First-principles data

[vdW-DF3-opt1] CuMo (space group Pm-3m): DOS within ~0.2 eV of EF = 1.148 states/eV per atom, Fermi velocity averaged over the Fermi surface = 4.441 10⁵ m/s, energy difference ΔE with respect to the Pmma phase = 261.0 meV atom⁻¹
[r2SCAN] LiSrGaN2 (space group C2/m), at 300 K: κL = 2.8 W/m-K, phonon thermal conductivity of the isotopically pure crystal = 2.8 W/m-K, phonon thermal conductivity κph in grains of size 100 nm = 2.0 W/m-K, lattice contribution to the thermal diffusivity = 1.1 mm²/s, constant-volume heat capacity = 2.51 MJ/(m³ K), heat-capacity-weighted relative anharmonic linewidth (% of phonon frequency) = 2.4
[r2SCAN] TiMo3B4 (space group Amm2): real part of the relative permittivity at 633 nm = -0.04, ε2 at 633 nm = 23
[r2SCAN+rVV10] Pd4Sr3Sb4 (space group Pmmm): 450 nm reflectance = 39 %, 550 nm reflectance = 37 %, 633 nm reflectance = 38 %, 650 nm reflectance = 38 %
[r2SCAN+rVV10] Ba2ZrS4(001) deposited on Mg2V2O7(010): interfacial work of separation = 0.762 J m-2, d_min (film–substrate) = 2.48 Å, interfacial dipole = -0.975 eV
[r2SCAN] samarium hydroxysulfate (Sm(SO4)(OH)) (space group P2_1/c): electron occupation of the 2p subshell per oxygen atom = 4.9, occupied O 2p band center relative to the valence band maximum = -2.60 eV
[r2SCAN] orthorhombic calcium titanium trioxide: energy above the ground-state hull = 0.0 meV atom⁻¹, cohesion energy = 6.51 eV per atom, mass per unit volume = 4.05 g/cc; vs expt.: density 4 g/cm³ (perovskite, specific gravity)
[phonons alone in PBEsol, at 300 K] Pd4La3Ge4 (space group Immm): electron mean free path λ (300 K) = 2.3 nm
[LDA] Ca2HfS4 (space group Pbam) (remark: doubtful: it includes the strain energy of another functional's geometry): formation energy from the elements = -2.1 eV per atom
[r2SCAN] Pd4In3Al (space group P4/mmm): plasma energy ħω_p = 7.20 eV, rms Fermi velocity ⟨v_F²⟩^(1/2) = 10.4 ×10⁵ m/s, product of electrical resistivity ρ and carrier mean free path λ = 10.1 ×10⁻¹⁶ Ω m², minimum plasma frequency = 6.64 eV, max. plasma freq. = 7.46 eV, resistivity–mean free path product along the best axis = 9.27 ×10⁻¹⁶ Ω m²
[r2SCAN] RhMgGe (space group P4/nmm): Bader partial charge averaged over Mg sites = 1.59 e, Bader partial charge averaged over Rh sites = -0.91 e, Bader partial charge averaged over Ge sites = -0.68 e
[r2SCAN] Rh5Y (space group P6/mmm): average volume per atom = 17 Å^3/atom; vs expt.: volume 16.38 Å³/atom (diffraction)